First-principles data

* rhombohedral AlNaS2 in R-3m, temperature: 300, bands: hse06, carriers: holes, doping: 19: AMSET (r2SCAN's bands fitted to HSE06's, with spin-orbit coupling) ratio of POP to total scattering rate for holes in the pristine crystal at T = 300 K 75 %, Fröhlich scattering rate for holes in the pristine material at 300 K 111.0 per ps, AMSET-predicted Seebeck coefficient α at n_h = 10¹⁹ cm⁻³ and T = 300 K 464 uV/K
* tetragonal ordered Mg0.5Hg0.5S in P-4m2, (001) plane strained biaxially by +2%: PBE+D3 harmonic average of the effective mass of holes over crystal directions 0.386 m_0, strain energy 2.057 meV per atom, mean biaxial stress (tension positive) 0.678 GPa
* K4BrF3 in Pm-3m: PET-OMAD-S (machine-learned potential) elastic-constant Debye temperature T_D 258.9 K
* tetragonal Sn2PtNiMg2 in P-4m2: r2SCAN density 7.57 g cm⁻³, energy above the convex hull of competing phases 17 meV per atom, E_coh 3.87 eV/atom, DOS at E_F 0.44 per eV per atom
* Rb3FeO4 in Fmm2: r2SCAN+U computed band gap 1.1 eV
* monoclinic GaB5N3Sb3 in C2, at a pressure of 3 GPa: HSE06@PBE computed minimum vertical band gap 0.858 eV
* low quartz (silicon(IV) oxide), (0001) surface, 10.9 Å slab: HSE06@PBE computed band gap 5.7 eV; vs measured: bulk SiO2 (quartz, P3121): band gap 9.0 eV (approximate)
* CdSn4Te5 in R-3m: r2SCAN+rVV10 enthalpy of formation -0.3 eV/atom
* orthorhombic PtMgBa in Pnma, wavelength: 633, thickness: 10: r2SCAN, for the best-conducting or the mean polarisation ħω_p of the lowest plasmon (most conductive polarisation or polarisation average) 9.65 eV
* Pb2TiSnO6 in I4mm, +0.8% biaxial strain in the (001) plane: PBEsol computed minimum vertical band gap 2.545 eV
* orthorhombic germanium(II) selenide in Pnma: HSE06 computed minimum direct band gap 1.34 eV; vs measured: GeSe (orthorhombic layered, Pnma): smallest direct gap 1.21 eV (300 K, photoreflectance)
* trigonal CdTl2Ca3 in P-3m1: r2SCAN (remark: doubtful: it includes the strain energy of another functional's geometry) E_mix (ref. CaTl and CaCd, both Pm-3m) -9.991 meV per atom
* RbLuF4 in P4/mmm: PBE computed minimum direct band gap 6.00 eV
* hexagonal ordered Sn0.25Ge0.75 in P6_3mc, +1.5% strain applied along the [0001] axis: r2SCAN average transverse strain -0.223 %
* dibismuth tritelluride, isolated sheet, 2L, parallel, top-layer Te over bottom-layer Bi: RPBE+D3 electron affinity χ 3.6 eV
* cubic ordered K1.25Na0.75S in P-43m: LDA (remark: doubtful) harmonic average of the effective mass of holes over crystal directions 3.682 m_0
* hexagonal diamond elemental silicon, (10-10) plane strained biaxially by +1.5%: WC strain energy 5.856 meV per atom, mean biaxial stress (tension positive) 3.009 GPa
* GaAs grown in a hydrogen ambient (10^−1 bar, 650 °C, anion share 0.4) with Be at a doping level of 10^17 cm⁻³ and given a post-growth anneal at 550 °C: r2SCAN (remark: an upper limit) log10 of the compensating charge density in e/cm³ 12
* rhombohedral CrTiC2 in R-3m: MS2 (remark: doubtful: it includes the strain energy of another functional's geometry) enthalpy of formation -0.3 eV/atom
* Ti2Ni2GeSi in P21/m: PBE atomic volume 14 A^3/atom
* rhombohedral SrPoO3 in R3c: a calculation of effective masses (r2SCAN on HSE06's structure, without spin-orbit coupling) average effective mass of holes with the r²SCAN functional 0.35 m_0, electron DOS mass 3.83 m_0, minimum directional electron effective mass 0.61 m_0, maximum directional electron effective mass 0.90 m_0, energy of the next band above the CBM at the same k-point, relative to the CBM 0.15 eV, m*_DOS,h 0.34 m_0
* BaSrPdO3 in Imm2, at 6 GPa: HSE06@PBE computed minimum vertical band gap 2.508 eV
* tetragonal CuBiSeO in P4/nmm, at a pressure of 5 GPa: LDA computed minimum vertical band gap 0.530 eV
* full-Heusler AlFeCo2: r2SCAN density 7.36 g cm⁻³, energy above the convex hull of competing phases -8 meV per atom, E_coh 4.82 eV/atom, DOS at E_F 0.23 per eV per atom